DFT results

Compound  Space group  System  Theory  Remark  Result  lab value
La₂CrMoO₆  R3̄, #148  -  r²SCAN  -  atomic volume 12 Å³/atom  -
diamond (C)  -  +1.6% uniaxial strain along [001]  PET-OMAD-S (machine-learned potential)  -  lowest zone-center optical phonon frequency (negative if imaginary) 1258 cm^-1; Tr(κ_L)/3 at 300 K 1926 W/(m·K); κ_lat ⊥ c at 300 K 1905 W/(m·K); κ_L,c(300 K) 1968 W/(m·K); average κ_L at 300 K (isotopically pure) 2594 W/(m·K)  unstrained C (diamond, Fd-3m): thermal conductivity = 2000 W/(m K) (type I)
cubic Cs₂AgSbCl₆  -  at 6 GPa  PBE  -  hole effective mass m_h* harmonically averaged over directions 0.311 m_e  -
V₅Co₂B₁₂  Immm, #71  -  PBE  -  density 5.61 g cm⁻³; energy relative to competing phases -1 meV per atom; cohesive energy E_c 6.57 eV/atom; DOS(E_F) 0.40 per eV per atom  -
CdHfRe₂Fe₂  Pm, #6  -  MACE-MPA-0 (machine-learned potential)  -  Debye temperature from elastic wave velocities 289.1 K  -
BaSbF  P4/nmm, #129  -  r²SCAN+rVV10, for the best-conducting or the mean polarisation  -  threshold energy for interband transitions to give ε″ = 1 (most conductive or averaged polarisation) 0.49 eV  -
BaNiAs  P6₃/mmc, #194  -  r²SCAN  -  atomic volume 24 Å³/atom  -
Cs₄MgI₃Br₃  R3c, #161  -  r²SCAN  -  formation energy from the elements -1.8 eV/atom  -
half-Heusler ScRhTe  -  -  r²SCAN with spin-orbit coupling  -  r2SCAN+SOC band gap 0.80 eV  -
antifluorite Be₂C  -  -  rSCAN  -  computed E_gap 1.5 eV  -
GeH₄  I4/mmm, #139  -  r²SCAN+rVV10  -  formation energy from the elements 0.4 eV/atom  -
AgBiTe₂  R3̄m, #166  -  PET-OMAD-S (machine-learned potential)  without LO-TO splitting  highest Γ-point phonon frequency 117 cm^-1  -
LiIrAs  P4/nmm, #129  -  r²SCAN  -  density 9.35 g cm⁻³; energy relative to competing phases 4 meV per atom; cohesive energy E_c 4.40 eV/atom; DOS(E_F) 0.54 per eV per atom  -
AgHg₂Au₃S₄  P1̄, #2  -  r²SCAN+rVV10  -  atomic volume 23 Å³/atom  -
Pd  -  -  LDA  -  atomic volume 14 Å³/atom  volume = 14.75 Å³/atom (diffraction)
AlSbBr6  C2/m  -  r²SCAN+D4  -  magnetization M 0.0 Bohr magnetons per atom  -
MoSI  F4̄3m, #216  -  rev-vdW-DF2  -  density 6.09 g cm⁻³; energy relative to competing phases -10 meV per atom  -
GaN  -  -2.25% biaxial strain in the (0001) plane  HSE06@PBE  -  computed E_gap 3.3 eV  unstrained GaN (P63mc): band gap = 3.36 eV (300 K, direct)
Ag₂ZnFeO₄  P2/m, #10  -  r²SCAN  -  density 6.84 g cm⁻³; energy relative to competing phases -2 meV per atom; cohesive energy E_c 3.91 eV/atom; DOS(E_F) 0.12 per eV per atom  -
NaNiF4  P312  -  r²SCAN+U  -  maximum local magnetic moment 2.23 μ_B; magnetization 0.26 T  -
γ-MoC  -  at 10 GPa  PBEsol  -  basal-plane ρ_e-ph at 300 K 6.510 μΩ cm; c-axis ρ_e-ph at 300 K 7.604 μΩ cm; electron-phonon coupling constant λ 0.169; electronic mean free path at T = 300 K 25.31 nm  MoC (hexagonal) at ambient pressure: resistivity = 50 μΩ cm; MoC (phase not stated) at ambient pressure: electron–phonon coupling constant = 0.67
LiPd₂Pb  Fm3̄m, #225  -  optB88-vdW  -  D(E) averaged from about 0.2 eV below to about 0.2 eV above E_F 0.454 states/eV per atom; Fermi velocity averaged over the Fermi surface 7.505 10⁵ m/s  -
Li2WO3(TeO3)  R3  -  r²SCAN+rVV10  -  magnetization M 0.0 Bohr magnetons per atom  -
GdPt₂Ge₂  P2₁/c, #14  -  r²SCAN  -  density 12.34 g cm⁻³; cohesive energy E_c 5.58 eV/atom; DOS(E_F) 0.35 per eV per atom  -